Experimental results

compound, source, band gap [eV]
"Ba3Sc2Cu2Se2O5 (I4/mmm, powder, diffuse reflectance)", measured, 3.05
"Na2ZnSe2 (Ibam, powder, diffuse reflectance)", measured, 2.9